W2CrReB4 (Pmm2), no spin by r2SCAN meta-GGA → bulk modulus B 352 GPa
La2Zr3SnSi3 (P21, No. 4) by r2SCAN meta-GGA → E_form -0.83 eV per atom
NaSrCl3 (R-3, No. 148) by r²SCAN+rVV10 → density ρ 2.55 g cm⁻³, formation energy with respect to competing phases 66 meV atom⁻¹, atomization energy per atom 3.95 eV per atom
CdSO4 (Cmcm, No. 63) by r²SCAN+U, scaled to measurement → r²SCAN+U emission energy E_em of Mn²⁺ 2.41 eV
hexagonal Li3Sb by DFT (PBEsol) → atomic volume 19.3 Å³ per atom [measured: volume 19.88 Å³/atom (diffraction)]
HfTaC2 (P4/nmm, No. 129) by DFT (PBE) → DOS near E_F (about ±0.2 eV) 0.275 states/eV per atom
cubic perovskite CsCdF3 by DFT (PBE) → density ρ 5.31 g cm⁻³, formation energy with respect to competing phases -29 meV atom⁻¹, atomization energy per atom 3.43 eV per atom [measured: density 5.639 g/cm³ (perovskite (cubic), 298 K, X-ray)]
LiSrAs (Pnma, No. 62) by r²SCAN, of the electrons alone → birefringence Δn 0.053, optical index n 2.760
Rb2GaCrCl6 (Fm-3m, No. 225) by r²SCAN+U → density ρ 3.08 g cm⁻³, formation energy with respect to competing phases 75 meV atom⁻¹
cubic SrF2 (Fm-3m, No. 225) by DFT (PBEsol) → bulk modulus B 74 GPa [measured: bulk modulus 71.3 GPa]
K3Be2F7 (P21/c, No. 14) by HSE06 hybrid DFT → computed min. direct gap 9.03 eV
Hf3Se5Te, 2D form, uniaxially strained by -1.6% along a shortest lattice vector by DFT (PBE) → IP 5.19 eV
Cd2HgSTe2 (Imm2), (010) surface, 6.7 Å film by HSE06@PBE → conduction band minimum below the vacuum level 4.18 eV
CaCd4Cl10 (R-3m, No. 166) by r²SCAN+rVV10 → hole self-trapping energy 0.49 eV, single-particle level of the hole polaron measured from the VBM 1.92 eV, energy barrier for small-polaron hopping of holes 0.09 eV
YMnCu (Imma, No. 74) by r2SCAN meta-GGA → net magnetic moment μ 0.00 μB per atom
NaMg3N (P63/mmc, No. 194) by r²SCAN+rVV10 → E_form -0.17 eV per atom
ZrCu2Be3 (P6/mmm, No. 191) by DFT (PBEsol) → lowest principal resistivity ρ_min at room temperature (phonon scattering only) 10.38 μΩ cm, maximum-to-minimum directional resistivity ratio 2.37, electron-phonon resistivity at 77 K in the Ziman approximation 1.97 μΩ cm, temperature coefficient of the phonon-limited resistivity at room temperature 0.409 % per K, Drude relaxation time at room temperature 12.8 fs, PBEsol plasma energy 4.76 eV
Si5C3, 2D form by DFT (PBE) → IP 4.84 eV
BaPdP2 (Cmcm) by DFT (PBEsol) → net magnetic moment μ 0.00 μB per atom
Zr4CN3 (Pm-3m, No. 221) by r2SCAN meta-GGA → principal plasma energy ratio ħω_p,mid/ħω_p,max 1
TlYP2Se6 (P21, No. 4) by r²SCAN+rVV10 → atomic volume 25.9 Å³ per atom
LiInI (Cmcm) by r²SCAN+rVV10 → transparency bandwidth above the lowest plasmon energy 1.05 eV, width of the spectral range with hyperbolic behavior 1.64 eV, CIELAB chroma 7, L* 78, CIELAB a* -7, yellowness (b*) 1
Mn2Fe4As3 (Amm2, No. 38) by DFT (PBE) → E_form -0.13 eV per atom
PtAgCu2 (I-4m2, No. 119) by DFT (PBEsol) → cell parameter a 3.759 Å, lattice parameter c 7.743 Å, density ρ 13.05 g cm⁻³, average distance from each atom to its closest neighbor 2.658 Å